DFT results

orthorhombic Ag5VO4F2 [Amm2] / DFT-r2SCAN / ΔHf -1.21 eV per atom
tetragonal Ba2CaO2F2 [I4/mmm] / DFT-r2SCAN / C11 142 GPa / C12 29.1 GPa / C13 33.8 GPa / C33 143 GPa / C44 13.5 GPa / C66 41.8 GPa
orthorhombic K2AgBi [Cmcm], electrons in the conduction band / r2SCAN + spin-orbit coupling (remark: The undoped crystal's own electrons and holes change the coefficient by 10 μV/K or more up to 10¹⁸ per cm³ at 900 K, and the second set's often at heavier doping and lower temperature too. Those values hang on the gap, and on giving electrons and holes the same relaxation time. r2SCAN usually makes a gap too narrow. HSE06 gives these bands a gap of 1.12 eV) / maximum S²σ/τ at room temperature for abs(S) ≥ 100 μV/K 2.4 ×10¹⁰ W/(m K² s) / maximum S²σ/τ at 600 K for abs(S) ≥ 100 μV/K 15 ×10¹⁰ W/(m K² s)
rhombohedral Sc2ZnO4 [R3m], under 8 GPa / HSE06+BSE / binding energy of the first direct exciton 0.408 eV / lowest bright exciton energy 4.501 eV / refractive index n at 589 nm with electron-hole interaction 2.099
monoclinic V8O15 [C2/m] / DFT-r2SCAN / average volume per atom 11.0 Å³ per atom [measured: V8O15 (P-1): volume 9.90 Å³/atom (diffraction)]
rhombohedral Sc2Pd3In2 [R-3m] / DFT-PBEsol / min. optical phonon freq. at Γ (imag. as negative) 65.41 cm⁻¹ / ρph(300 K) in the ab plane 36.03 μΩ-cm / phonon-induced electrical resistivity in the c direction at room temperature 16.24 μΩ-cm / total EPC strength λ 0.225 / average distance an electron travels between collisions at room temperature 11.14 nm
tetragonal HfTi3As2 [I4mm] / DFT-r2SCAN / ρ_calc 7.86 g cm⁻³ / E_hull (compound itself excluded from the hull) 16 meV atom⁻¹ / cohesive energy 5.31 eV per atom / density of states at the Fermi level 0.50 per eV per atom
monoclinic C9H7ClN2S2 [P2_1] / r2SCAN+rVV10 / C11 17.6 GPa / C12 9.8 GPa / C13 3.2 GPa / C22 20.7 GPa / C23 4.9 GPa / C33 22.0 GPa
orthorhombic Cr2CoRh [Pmmm] / DFT-r2SCAN / Im ε_inter at ħω = 3 eV 22 / Im ε_inter at ħω = 5 eV 8.0
orthorhombic La3ONTe2 [Pnma] / r2SCAN+rVV10 / average volume per atom 26.9 Å³ per atom
tetragonal HgCd3Te4 [P-4m2], electrons in the conduction band / HSE06 + spin-orbit coupling / absolute Seebeck coefficient S(T = 600 K) at doping level N = 1e+18 cm⁻³ -261 uV/K / absolute Seebeck coefficient S(T = 600 K) at doping level N = 1e+19 cm⁻³ -105 uV/K
orthorhombic RbNa2CrH6 [Pnnm] / r2SCAN shifted to the HSE06 gap / refractive index n (λ → ∞) 1.75 / electronic dielectric constant 3.07 / index of refraction n for 589 nm light 1.80 / double refraction at long wavelengths 0.006 / double refraction for 589 nm light 0.006 / reciprocal dispersive power 21
monoclinic Al5Sb2As3 [Cm] / AM05 (remark: doubtful: it includes the strain energy of another functional's geometry) / ΔHf -0.25 eV per atom
tetragonal Ba2Pd4AuSn3 [P-4m2], Si substitutional on Sn (5-fold site), Si doping level: 16.7% / DFT-HSE06 / electronic DOS in a window of about ±0.4 eV centered on the Fermi energy 0.403 states/eV per atom
W5Mo7 [C2/m] / DFT-r2SCAN (remark: metallic, and in good metals electrons carry most of the heat) / B/G ratio 2.09 / longitudinal sound velocity 5.86 km/s / transverse sound velocity 3.17 km/s / mean acoustic wave velocity 3.53 km/s / ΘD 420 K / minimum lattice thermal conductivity 1.1 W m⁻¹ K⁻¹
monoclinic VTeS [C2/m] / r2SCAN+rVV10 / average volume per atom 21.7 Å³ per atom
Zr4CuGe [I422] / DFT-r2SCAN / average volume per atom 19.6 Å³ per atom
tetragonal ZrTiNb3In [P4mm] / r2SCAN+rVV10 / modulus of rigidity (G) 30 GPa / Young's modulus 85 GPa
orthorhombic AgHf2TeO8 [Cmmm] / DFT-HSE06 / calculated direct band gap 2.13 eV / calculated E_gap with SO coupling 2.09 eV
BaCa2MgSi2O8 [P-3], Li on Ca's site, in the growth that favours it most / r2SCAN with HSE06 band edges (remark: further charges may be stable) / E_f(q = +1, EF = E_VBM) 2.63 eV / E_f(q = 0, EF = E_VBM) 1.65 eV / E_f(q = -1, EF = E_VBM) 3.10 eV
orthorhombic Sr2MnS3 [Pnma] / DFT-r2SCAN / ΔHf -2.00 eV per atom
orthorhombic Cl3F [Cmc2_1] / r2SCAN+D4 / ΔHf -0.32 eV per atom
monoclinic La2HfZrO7 [Cm] / TM / average volume per atom 17.9 Å³ per atom
orthorhombic Y5AlGe5 [Cmcm] / DFT-r2SCAN / 4p-projected electron count per Ge site in the occupied bands 3.0 / normalized first moment of the occupied Ge 4p projected density of states about EF -2.77 eV
cubic Mn3Sn [Fm-3m] / DFT-r2SCAN / ΔHf -0.02 eV per atom
HfTi3Mn2 [P4/mmm] / DFT-r2SCAN / Mn quadrupolar coupling magnitude 2.98 MHz / frequency of the uppermost Mn NQR line 0.894 MHz
rhombohedral BaCa6O(AsO4)4 [R-3m] / DFT-r2SCAN (remark: has imaginary modes; without LO-TO splitting) / highest phonon wavenumber at q = 0 (without LO–TO splitting) 886 cm⁻¹
hexagonal magnesium diboride, (10-10) surface plane, top layer a half layer of Mg, then B / DFT-r2SCAN / surface energy γ 2.49 J m-2
orthorhombic SrAl4O7 (strontium dialuminate) [Pmn2_1] / DFT-r2SCAN / na 1.628 / index of refraction for b-polarized light 1.637 / refractive index for polarisation parallel to the c-axis 1.638 [measured: SrAl4O7 (C2/c): refractive index 1.64 (at 589 nm, greatest principal value)]
ZnTiN2 [I-42d], (101) surface, ending in half a plane of N over Zn / DFT-r2SCAN / surface energy γ 2.37 J m-2
film of CdZnTe2(001) [zincblende (100)] on CuAlTe2(001), fit 2 / DFT-HSE06 (remark: not checked against measurements) / VBO (CdZnTe2 − CuAlTe2) -0.32 eV / CBO (CdZnTe2 − CuAlTe2) -0.90 eV
tetragonal SrMg6InGa [P4mm] / BLYP / ΔHf -0.21 eV per atom